Calculated properties

Formula  Space group  Case  Method  Result  expt.
TaW2Nb  C2/m  -  DFT-HSE06  lowest Γ-point phonon frequency excluding acoustic modes (imaginary reported as negative) 144.7 cm⁻¹  -
orthorhombic lanthanum orthotantalate  -  ε_[010] = +2%, uniaxial  DFT-r2SCAN  lowest Γ-point phonon frequency excluding acoustic modes (imaginary reported as negative) 55.31 cm⁻¹; ε_∞ (isotropic average) 4.672; directionally averaged long-wavelength refractive index 2.161  unstrained LaTaO4 (monoclinic P21/c): electronic permittivity = 4.63 (ceramic, 300 K, infrared reflectivity fit)
VCu  P4/mmm, tetragonal  in the VPt lattice  DFT-HSE06  lowest Γ-point phonon frequency excluding acoustic modes (imaginary reported as negative) 186.5 cm⁻¹  -
Hg2Cd4SeTe5  P3m1, trigonal  -  MACE-MPA-0 (machine-learned potential)  lowest Γ-point phonon frequency excluding acoustic modes (imaginary reported as negative) 15.70 cm⁻¹  -
RuIn3  P42/mnm, tetragonal  +1.2% [001]/[110] shear strain  DFT-r2SCAN  lowest Γ-point phonon frequency excluding acoustic modes (imaginary reported as negative) 48.22 cm⁻¹  -
Ag2ScGe  P4/mmm, tetragonal  -  DFT-PBEsol  lowest Γ-point phonon frequency excluding acoustic modes (imaginary reported as negative) 72.36 cm⁻¹  -
TaAuAl  I4mm, tetragonal  -  PET-OMAD-S (machine-learned potential)  lowest Γ-point phonon frequency excluding acoustic modes (imaginary reported as negative) 87.75 cm⁻¹  -
Au2CdSiTe4  I-42m  -  DFT-r2SCAN  lowest Γ-point phonon frequency excluding acoustic modes (imaginary reported as negative) 10.62 cm⁻¹  -